## In2Ga5Sb7 [R3m]
DFT-r2SCAN results
cell parameter a: 4.423 Å
lattice constant c: 76.01 Å
crystal density: 5.533 g/cc
mean nearest-neighbour distance: 2.685 Å

## RbCdIrBr4Cl2 [C2], biaxial ε∥ = +2.4%, (100) plane
DFT-r2SCAN results
cell parameter a: 6.535 Å
cell length b: 12.14 Å
lattice constant c: 7.703 Å
crystal density: 4.269 g/cc
mean nearest-neighbour distance: 2.560 Å
minimum first-shell coordination distance d_min of Rb: 3.257 Å

## Ba2ScSbO6 [Fm-3m]
DFT-r2SCAN results
cell parameter a: 8.221 Å
crystal density: 6.424 g/cc
mean nearest-neighbour distance: 2.191 Å
minimum first-shell coordination distance d_min of O: 1.998 Å
d_max from O to its first coordination shell: 2.113 Å
measured: a = 8.2 Å (powder X-ray diffraction); Ba2ScSbO6 (tetragonal): density 6.54 g/cm³

## Lu2V2SeO7 [P1], pair in the middle configuration
DFT-r2SCAN results
cell parameter a: 6.572 Å
cell length b: 6.612 Å
lattice constant c: 7.966 Å
shortest Se···Se pair distance d_min: 3.892 Å

## IrCoGe4 [P4/mmm]
DFT-r2SCAN results
cell parameter a: 4.027 Å
lattice constant c: 5.888 Å
crystal density: 9.419 g/cc
mean nearest-neighbour distance: 2.454 Å
average bond length from Co to its 8 closest atoms: 2.434 Å

## Ca2ScAgS4 [P2/m]
DFT-HSE06 results
cell parameter a: 6.676 Å
cell length b: 3.920 Å
lattice constant c: 6.845 Å
crystal density: 3.549 g/cc
mean nearest-neighbour distance: 2.690 Å
cell angle beta (conventional cell): 109.4 °

## ordered Cd0.25Hg0.25Zn0.5Te [Cm]
DFT-HSE06 results
cell parameter a: 16.63 Å
cell length b: 4.477 Å
lattice constant c: 7.781 Å
crystal density: 6.172 g/cc
mean nearest-neighbour distance: 2.711 Å
cell angle beta (conventional cell): 117.6 °

## MgZrTiO5 [Cmc21]
DFT-r2SCAN results
cell parameter a: 3.872 Å
cell length b: 10.06 Å
lattice constant c: 10.19 Å
crystal density: 4.073 g/cc
mean nearest-neighbour distance: 1.946 Å
minimum first-shell coordination distance d_min of Ti: 1.806 Å

## tantalum(IV) selenide [P-6m2], Sn atom occupying a Se lattice site (SnSe) (site 1 of 4), substitution level 1/32
r2SCAN+D3(BJ) results
remark: doubtful: the cells may differ in a second way, such as a distortion that only some of them made, so their differences needn't come from the stated change
cell parameter a: 3.452 Å
lattice constant c: 25.53 Å
relative change in mean atomic volume: -0.369 %

## chalcopyrite zinc germanium diarsenide
revPBE results
cell parameter a: 5.796 Å
lattice constant c: 11.438 Å
measured: a = 5.67 Å (chalcopyrite, X-ray diffraction)

## pyrite-type RhSe2 [Pa-3]
SCAN results
cell parameter a: 6.026 Å
measured: a = 6.002 Å (pyrite, 66.7 at.% Se, X-ray powder diffraction)

## orthorhombic strontium zirconium oxide [Pnma]
r2SCAN+rVV10 results
cell parameter a: 5.823 Å
cell length b: 8.187 Å
lattice constant c: 5.779 Å
measured: a = 4.088 Å (on the paper's own axes)

## Sn3S2Se4 [Cm], biaxial ε∥ = +1.5%, (001) plane
r2SCAN+D3(BJ) results
cell parameter a: 14.13 Å
cell length b: 3.828 Å
lattice constant c: 8.872 Å
crystal density: 5.289 g/cc
mean nearest-neighbour distance: 2.639 Å
minimum first-shell coordination distance d_min of S: 2.574 Å

## ordered Hg0.8Zn0.2Se0.8Te0.2 [Imm2], biaxial ε∥ = -2%, (001) plane
DFT-r2SCAN results
cell parameter a: 4.258 Å
cell length b: 4.284 Å
lattice constant c: 31.80 Å
crystal density: 7.507 g/cc
mean nearest-neighbour distance: 2.632 Å
minimum first-shell coordination distance d_min of Hg: 2.669 Å

## B1 lithium fluoride
DFT-r2SCAN results
cell parameter a: 3.979 Å
measured: a = 4.01 Å

## Zn3Si3WO12 [R3], Ga atom occupying a Zn lattice site (GaZn), substitution level 1/6
DFT-HSE06 results
cell parameter a: 11.04 Å
lattice constant c: 7.399 Å
mean dopant-site bond length (CN = 4): 1.856 Å
relative change in mean atomic volume: 0.004 %

## wurtzite boron monoarsenide [P63mc], uniaxially strained by -1.5% along [0001]
DFT-r2SCAN results
cell parameter a: 3.371 Å
lattice constant c: 5.495 Å
crystal density: 5.267 g/cc
mean nearest-neighbour distance: 2.063 Å
minimum first-shell coordination distance d_min of As: 2.063 Å
d_max from As to its first coordination shell: 2.063 Å
measured: unstrained BAs (zincblende, F-43m): density 5.22 g/cm³ (300 K)

## tantalum monoarsenide [I41md], Zr atom occupying a Ta lattice site (ZrTa), substitution level 1/18
DFT-r2SCAN results
cell parameter a: 3.449 Å
lattice constant c: 11.77 Å
mean dopant-site bond length (CN = 6): 2.663 Å
relative change in mean atomic volume: 0.780 %

## PtAu2 [C2/m], uniaxially strained by +2.4% along [100]
DFT-r2SCAN results
cell parameter a: 9.291 Å
cell length b: 3.958 Å
lattice constant c: 5.802 Å
crystal density: 19.47 g/cc
mean nearest-neighbour distance: 2.824 Å
minimum first-shell coordination distance d_min of Au: 2.831 Å

## CsSrBiBr6 [P312], biaxial ε∥ = -1.6%, (11-20) plane
DFT-r2SCAN results
cell parameter a: 7.665 Å
lattice constant c: 7.757 Å
crystal density: 3.762 g/cc
mean nearest-neighbour distance: 2.980 Å
minimum first-shell coordination distance d_min of Sr: 3.045 Å
d_max from Sr to its first coordination shell: 3.052 Å

## W2MoS2Se2Te2 [P3m1], biaxial ε∥ = -3%, (0001) plane
r2SCAN+D3(BJ) results
cell parameter a: 3.220 Å
lattice constant c: 20.70 Å
crystal density: 8.407 g/cc
mean nearest-neighbour distance: 2.536 Å
minimum first-shell coordination distance d_min of W: 2.416 Å
d_max from W to its first coordination shell: 2.516 Å

## cobalt distannide [I4/mcm]
DFT-r2SCAN results
cell parameter a: 6.314 Å
lattice constant c: 5.432 Å
crystal density: 9.089 g/cc
mean nearest-neighbour distance: 2.716 Å
minimum first-shell coordination distance d_min of Sn: 2.716 Å
d_max from Sn to its first coordination shell: 3.439 Å
measured: a = 6.361, c = 5.45 Å (tetragonal)

## škáchaite (CaCoC2O6), N atom occupying an O lattice site (NO), substitution level 1/24
DFT-HSE06 results
cell parameter a: 4.820 Å
lattice constant c: 16.14 Å
avg. dopant–NN distance: 1.320 Å
relative change in mean atomic volume: 0.260 %

## CsSc(SeO3)2 [Pnma]
BEEF-vdW results
cell parameter a: 18.035 Å
cell length b: 5.713 Å
lattice constant c: 7.220 Å
measured: a = 17.48, b = 5.604, c = 6.992 Å (298 K, diffraction, on the paper's own axes)